Compound & Space group & Case & Method & Remark & Result & experimental value \\
\hline
barium strontium copper oxide (Ba2SrCu3O6) & #12 & +2.4% (100) biaxial strain & HSE & - & calculated energy band gap 0.00 eV & - \\
Bi2CdGeO6 & #60 & temperature: 300 K & r²SCAN & - & median phonon MFP for thermal transport 2.3 nm; thermal-conductivity-weighted median phonon group velocity 1.5 km/s; median phonon lifetime (heat-carrying modes) 1.8 ps & - \\
calcium gallium iridium oxide (Ca2GaIrO6) & #14 & - & r²SCAN & - & occupation n_2p per O atom 5.1; O 2p-band center vs. VBM (occupied states) -3.58 eV & - \\
Ag3Au4Zn2 & C2/m & - & r²SCAN & - & occupation n_4d per Ag atom 9.9; mean energy of the filled silver 4d states measured from the Fermi level -4.88 eV; occupation n_5d per Au atom 9.8; mean energy of the filled gold 5d states measured from the Fermi level -4.68 eV; occupation n_3d per Zn atom 10; mean energy of the filled zinc 3d states measured from the Fermi level -7.75 eV & - \\
HoHCl2 & P63/mmc & - & HSE & 4f levels left out & calculated direct gap E_g^dir 5.40 eV; calculated fundamental gap including spin–orbit effects 5.36 eV & - \\
barium zirconium ruthenium oxide (Ba3ZrRuO7) & #107 & - & HSE & - & calculated direct gap E_g^dir 1.45 eV & - \\
gold oxide (Au2O3) & #43 & vacancy on the O sublattice (V_O), 8a site at (0, 0, 0.06) & r²SCAN with HSE06 band edges & - & no. of unpaired e⁻ (charge 0) 0.00; no. of unpaired e⁻ (charge -1) 1 & - \\
amorphous gallium-germanium-selenium-sulfur (20 at.% Ga, 18 at.% Ge, 12 at.% Se and 50 at.% S) & - & - & r²SCAN+rVV10 & a learned potential made the glass; its conductivities tend to be high & Cahill–Pohl κ_min at 300 K 0.42 W/mK; Cahill-Pohl minimum thermal conductivity at high temperature 0.44 W/mK; longitudinal sound velocity 3.18 km/s; transverse sound velocity 1.80 km/s & - \\
cubic InN & - & +1.6% biaxial strain parallel to (001), zero out-of-plane strain & GGA-PBEsol & - & lowest optical-branch frequency at the BZ center (negative for an imaginary mode) 424.6 cm^-1 & - \\
ScCuZn intermetallic & #38 & - & r²SCAN & - & ΔH_f -0.33 eV per atom & - \\
Co3ZnGa2 intermetallic & #191 & - & r²SCAN & the magnetic order is undecided & net magnetic moment μ 0.00 μ_B/atom & - \\
Sc3Au4Si2 & C2/m & - & r²SCAN & - & ΔH_f -0.75 eV per atom & - \\
gallium rhodium selenide (GaRhSe3) & #62 & - & r²SCAN + SOC & - & VB spin splitting 0.00 meV; valence-band spin-splitting coefficient α 0.00 eV Å; conduction-band spin splitting 0.00 meV; spin-splitting parameter α of the conduction band 0.00 eV Å & - \\
cerium rhodium silicide (CeRh2Si) & #63 & - & r²SCAN & - & EFG V_zz (Si) -1.69 ×10²¹ V/m²; η of the EFG at Si 0.04 & - \\
BaY2PdO5 & P4/mbm & - & r²SCAN & - & elastic constant C11 217 GPa; elastic constant C12 122 GPa; elastic constant C13 86.3 GPa; elastic constant C33 298 GPa; elastic constant C44 64.9 GPa; elastic constant C66 81.2 GPa & - \\
Sc6CrBi2 intermetallic & #189 & - & r²SCAN & - & absolute value of eQV_zz/h at the bismuth nucleus 39.6 MHz; Bi NQR frequency ν_NQR (highest line) 6.59 MHz & - \\
C2ORbS5Sc & #1 & - & r²SCAN & - & total (electronic + ionic) dielectric constant 10.1 & - \\
TiNbIn2 intermetallic & #123 & - & r²SCAN & - & optical reflectivity R at 450 nm 43 %; optical reflectivity R at 550 nm 47 %; optical reflectivity R at 633 nm 50 %; optical reflectivity R at 650 nm 51 % & - \\
CaCu5-type Pt5Sr & - & - & r²SCAN & - & frequency of the strongest Raman-active phonon 100 cm^-1 & - \\
potassium manganese chromium sulfide (K2MnCr2S6) & #12 & - & r²SCAN & - & occupation n_3p per K atom 6.0; K 3p-band center vs. VBM (occupied states) -13.94 eV; occupation n_3d per Mn atom 5.2; Mn 3d-band center vs. VBM (occupied states) -3.40 eV; occupation n_3d per Cr atom 4.7; Cr 3d-band center vs. VBM (occupied states) -1.95 eV & - \\
C15H8Br2N2 & P-1 & - & HSE & - & calculated direct gap E_g^dir 3.35 eV; calculated fundamental gap including spin–orbit effects 3.24 eV & - \\
BiFS & #156 & - & r²SCAN+rVV10 & - & formation energy relative to the convex hull 73 meV/atom; cohesive energy E_c 3.54 eV per atom; crystallographic density D_x 7.19 g/cc; ΔE_f with SOC -1.236 eV per atom & - \\
tantalum tungsten oxide (TaWO4) & #8 & free-standing 2D crystal, 2L & r²SCAN & - & E_vac − E_F 7.32 eV & - \\
lanthanum iridium oxide (La5Ir2O12) & #12 & - & r²SCAN & - & volume 15.4 Å3/atom & - \\
chromium cobalt germanide (CrCoGe) & #62 & - & r²SCAN & - & average Cr Bader charge 0.87 e; average Co Bader charge -0.37 e; average Ge Bader charge -0.50 e & - \\
calcium magnesium neptunium oxide (CaMgNp2O8) & #65 & - & r²SCAN+U & - & occupation n_6d per Np atom 1.6; Np 6d-band center vs. VBM (occupied states) -3.45 eV; occupation n_5f per Np atom 3.5; Np 5f-band center vs. VBM (occupied states) -1.62 eV; occupation n_2p per O atom 4.7; O 2p-band center vs. VBM (occupied states) -2.38 eV & - \\
Pb4S3Se & #160 & - & PET-OMAD-S (machine-learned potential) & doubtful: the cells may differ in a second way, such as a distortion that only some of them made, so their differences needn't come from the stated change & volume 27.3 Å3/atom & - \\
copper gold telluride (CuAu3Te2) & #166 & - & r²SCAN+rVV10 shifted to the HSE06 gap & - & long-wavelength refractive index 3.27; ion-clamped dielectric constant 10.7; index of refraction at 589 nm 3.93; birefringence in the long-wavelength limit 0.210; birefringence Δn at 589 nm 0.231; direct absorption edge (α = 1 μm⁻¹) 1.75 eV & - \\
mercury cadmium telluride (HgCd2Te3) & #36 & N incorporated on the Te sublattice (N_Te), at (0.17, 0.33, 0.87) on the 8b Wyckoff position & r²SCAN+rVV10 with HSE06 band edges & - & acceptor level (0/−) above E_v 0.04 eV; acceptor level (0/−) below E_c 1.02 eV & - \\
KMgBi intermetallic & #129 & - & r²SCAN & - & κ_L along a at 300 K (BTE, r2SCAN) 3.70 W/mK; κ_lat,b (300 K, BTE, r2SCAN) 3.70 W/mK; c-axis lattice thermal conductivity at 300 K from the Boltzmann transport equation with r2SCAN 1.01 W/mK; Λ_50 at 300 K (phonon BTE, r2SCAN) 31.9 nm; κ_L (avg., isotopically pure, 300 K, r2SCAN-BTE) 2.84 W/mK; 4-phonon to total scattering rate ratio τ_4ph⁻¹/τ_tot⁻¹ for heat-carrying modes at 300 K (r2SCAN) 9.9 % & thermal conductivity = 3.4 W/(m K) (single crystal, in the basal plane, 300 K, steady-state heater and sink), thermal conductivity = 0.929 W/(m K) (single crystal, along c, 300 K, steady-state heater and sink) \\
La2CoCu intermetallic & #123 & - & r²SCAN + SOC & - & MCA constant -0.19 MJ/m³; magnetocrystalline anisotropy energy -0.11 meV per magnetic atom & - \\
BaPr2ZnS5 & I4/mcm & - & r²SCAN & - & ΔH_f -2.09 eV per atom & - \\